According to DFT (r2SCAN), tetragonal EuMgGa3 [I-4m2] has an interband ε2 (3 eV) of 18 and an interband ε2 (5 eV) of 6.0.
At the DFT (r2SCAN) level, spinel CuCr2S4 shows a volume of 17.0 Å³ per atom. Experiment gives it a volume of 16.88 Å³/atom (diffraction).